crystal & symmetry & case & experiment & method & result \\
\hline
Ir2SiTe3 & P2_1 & - & - & r2SCAN+rVV10 & density 10.65 g/cm³; energy above competing phases 55 meV/atom; cohesive energy 4.98 eV/atom \\
Sc5Ni2Te & I4/mcm & - & - & DFT (r2SCAN) & interband ε2 (3 eV) 13; interband ε2 (5 eV) 6.6 \\
Sr2MgBiSb & Cmc21 & - & - & r2SCAN+rVV10 & rms displacement at 298 K (Sr, a) 0.111 Å; rms displacement at 298 K (Sr, b) 0.126 Å; rms displacement at 298 K (Sr, c) 0.137 Å; rms displacement at 298 K (Mg, a) 0.105 Å; rms displacement at 298 K (Mg, b) 0.119 Å; rms displacement at 298 K (Mg, c) 0.133 Å \\
Ba-Ag-Ga compound Ba2Ag3Ga5 & Ibam & - & - & DFT (r2SCAN) & nearest neighbours (Ga–Ga) 2.61 Å; nearest neighbours (Ag–Ga) 2.68 Å; nearest neighbours (Ba–Ga) 3.47 Å \\
orthorhombic Sr3GeO (010)/tetragonal CaO2 (001) interface & - & - & - & r2SCAN+rVV10 & work of separation 0.80 J/m²; shortest distance across 2.19 Å; interface dipole 0.11 eV \\
AgZn2AlSO3 & Cm & - & - & LMBJ & mean electron effective mass 0.34 electron masses \\
Rh-Pd-Zn-Ga compound RhPdZnGa & P4mm & (1 1 0) surface plane, 8.6 Å film & - & DFT (r2SCAN) & work function 4.85 eV \\
La2Pd2GeAs & P-6m2 & - & - & DFT (r2SCAN) & resistivity from phonons at 300 K (in the basal plane) 45.29 μΩ cm; resistivity from phonons at 300 K (along c) 540.1 μΩ cm; electron-phonon coupling constant λ 0.842; electrons' mean free path at 300 K 4.764 nm \\
potassium vanadium sulfide (KV10S16) & P2/c & - & - & DFT (r2SCAN) & net magnetic moment 0.00 μB per atom \\
Zn4P2BrCl & I-4 & - & - & hybrid DFT (HSE06) & theoretical band gap 2.78 eV \\
ZrSiO4 & I41/amd & La on Zr's site next to Y on Zr's site & - & hybrid DFT (HSE06) & net spin moment (charge 0) 2 μB; net spin moment (charge -1) 1 μB; net spin moment (charge -2) 0 μB \\
ScMgZrZn & P4mm & - & - & DFT (r2SCAN) & interband ε2 (0.5 eV) 46; interband ε2 (0.75 eV) 38; interband ε2 (1 eV) 39; interband ε2 (1.25 eV) 35; interband ε2 (1.5 eV) 28; interband ε2 (2 eV) 21 \\
Sr2CuO2Cl2 (strontium copper oxychloride) & I4/mmm & - & optical gap 2.0 eV (roughly, at the peak of the charge-transfer exciton, at an unstated temperature, from the optical absorption spectrum) & hybrid DFT (HSE06) & theoretical band gap 2.74 eV \\
Sr4N2IBr & R-3m & - & - & r2SCAN+rVV10 & bulk modulus 50 GPa \\
Pb3O4 & Pbam & Sr substituting for Pb (site 1 of 2), 1 in 12 & Pb3O4 (P42/mbc): band gap 2.1 eV (n-type) & hybrid DFT (HSE06) & theoretical widest gap near the Fermi level 1.189 eV; theoretical gap between filled and empty levels 0.000 eV \\
Al2W3O12 (aluminum tungstate) & Pbcn & - & - & BEEF-vdW & formation energy -2.45 eV per atom \\